Computed values

Task: estimate the r2SCAN result for TaCu2 (I4/mmm).
Answer: density 12.46 g/cm³, mean distance to the nearest neighbour 2.569 Å, lattice constant a 2.775 Å, lattice constant c 10.67 Å and mean distance from the Ta site to its 12 nearest neighbours 2.747 Å

Q: What does HSE06 give for TlAg2CoF8 (P2/m)?
A: The calculated least direct gap is 2.28 eV and the calculated band gap with spin-orbit coupling is 2.22 eV.

Task: estimate the r2SCAN+U result for NiMn(PO4)2 (P21/m).
Answer: elastic constant (C11) 171 GPa, elastic constant (C12) 24.0 GPa, elastic constant (C13) 58.5 GPa, elastic constant (C22) 175 GPa, elastic constant (C23) 27.8 GPa and elastic constant (C33) 191 GPa

Task: estimate the r2SCAN result for SrRh6Bi4 (P-6m2).
Answer: volume 20 Å³ per atom

Task: estimate the r2SCAN+rVV10 result for Na3Ba2NpS6 (C2/m).
Answer: electron mass (along b) 3.5 m_e and electron mass (along a) 5.5 m_e

Task: estimate the r2SCAN+rVV10 result for Ba12Pt5P (C2/m).
Answer: plasma frequency 1.53 eV, rms Fermi velocity 2.57 ×10⁵ m/s, resistivity times mean free path 59.3 ×10⁻¹⁶ Ω m², lowest plasma frequency 1.29 eV, highest plasma frequency 1.64 eV and resistivity times mean free path along best axis 53.7 ×10⁻¹⁶ Ω m²

Q: What does CAM-B3LYP give for BaV2O5(SeO3) (Pnma) (at the r²SCAN equilibrium geometry)?
A: The calculated band gap is 6.3 eV.
When it is measured, the band gap is 2.13 eV (powder, UV-vis diffuse reflectance).

Q: What does r2SCAN+rVV10 with HSE06 band edges give for F-43m BeTe(110)/F-43m InP(110) (remark: this method missed its lab check)?
A: The conduction offset (film less substrate) is 1.03 eV.

Q: What does r2SCAN give for a (11-20)-oriented Sc3NiAl3Ge2 surface (P-62m) (top layer Al, then 2 Sc)?
A: The work function is 3.2 eV.

Q: What does Boltzmann equation in r2SCAN give for Mg2Ge3O8 (P63mc) (temperature: 300)?
A: The mean lattice thermal conductivity at 300 K by the Boltzmann equation in r2SCAN is 13.47 W/(m K), the lattice thermal conductivity in r2SCAN at 300 K in the worst direction is 9.40 W/(m K), the ratio of the best direction's lattice thermal conductivity to the worst's at 300 K by the Boltzmann equation in r2SCAN is 1.65, the mean width of the phonons, as a share of their frequency, at 300 K by the Boltzmann equation in r2SCAN is 1.32 % and the share of the lattice thermal conductivity that is tunnelling between modes at 300 K by the Boltzmann equation in r2SCAN is 4.06 %.

Task: estimate the r2SCAN+rVV10 shifted to the HSE06 gap result for Na6TlCl8 (Fm-3m).
Answer: direct absorption at 589 nm 0.00 per μm and efficiency of an ideal solar cell 0.5 μm thick by direct absorption 4.8 %

Task: estimate the HSE06 result for Au5Ga2SnPb (Cm).
Answer: formation energy -0.1 eV per atom

Task: estimate the r2SCAN result for a (105)-oriented Co2Be surface (I4/mmm).
Answer: surface energy 2.7 J/m²

Task: estimate the r2SCAN+SOC result for valence-band holes in BYNO (Fm-3m).
Answer: Seebeck coefficient at 600 K (doping 1e+18 per cm³) 820 μV/K, Seebeck coefficient at 600 K (doping 1e+19 per cm³) 622 μV/K, Seebeck coefficient at 600 K (doping 1e+20 per cm³) 423 μV/K and Seebeck coefficient at 600 K (doping 1e+21 per cm³) 227 μV/K

Task: estimate the r2SCAN+U result for the (001) surface of Fe2GeO4 (I41/a) (ending in half a plane of Fe2O4 over Ge, Fe2O4 and Ge).
Answer: moment within spheres of topmost atoms (Fe) 3.10 μB

Task: estimate the r2SCAN result for Sc3Ga4Ge2 (P-62m).
Answer: field gradient Vzz (Sc) 0.40 ×10²¹ V/m², field gradient's asymmetry (Sc) 0.18, quadrupole coupling size (Sc) 2.14 MHz, highest NQR line (Sc) 0.457 MHz, field gradient Vzz (Ge) -8.72 ×10²¹ V/m² and field gradient's asymmetry (Ge) 0.00

Task: estimate the r2SCAN+rVV10 result for Pnma Cr3C2(001) on P4/nmm Bi2OS2(001) (remark: this method failed a lab check: work of separation).
Answer: work of separation 2.56 J/m²

Q: What does r2SCAN give for Sc2Rh4InGa (P4/mmm)?
A: The interband ε2 (0.5 eV) is 45, the interband ε2 (0.75 eV) is 46, the interband ε2 (1 eV) is 40, the interband ε2 (1.25 eV) is 33, the interband ε2 (1.5 eV) is 28 and the interband ε2 (2 eV) is 16.

Q: What does r2SCAN+rVV10 give for Rb2CdBr3Cl (Immm)?
A: The calculated band gap is 3.2 eV.

Task: estimate the r2SCAN result for ScMnRuH6 (F-43m).
Answer: site moments (Sc) -0.16 μB and site moments (Mn) 3.97 μB

Q: What does PET-OMat-S (machine-learned potential) give for Cu3Ru3NbIr (P3m1)?
A: The bulk modulus is 204 GPa.

Task: estimate the r2SCAN result for Zr4SiC2Sb (P-6m2).
Answer: colour CIELAB (L*) 75, colour CIELAB (a*) 0.00, colour CIELAB (b*) 1 and colour CIELAB (C*) 1

Q: What does PBEsol give for ordered Ge0.5Si3.5C (R3m)?
A: The lowest optical phonon at the zone centre (negative if imaginary) is 75.28 cm⁻¹.

Q: What does r2SCAN+DMFT at 600 K with a fixed double counting, paramagnetic give for monoclinic tricobalt tetraselenide (double counting: fixed, bands: r2scan, kelvin: 600)?
A: The paramagnet's gap by DMFT is 0.0 eV, the paramagnet's largest lasting local moment along one axis by DMFT is 0.88 μB and the largest instantaneous local moment along one axis by DMFT is 1.54 μB.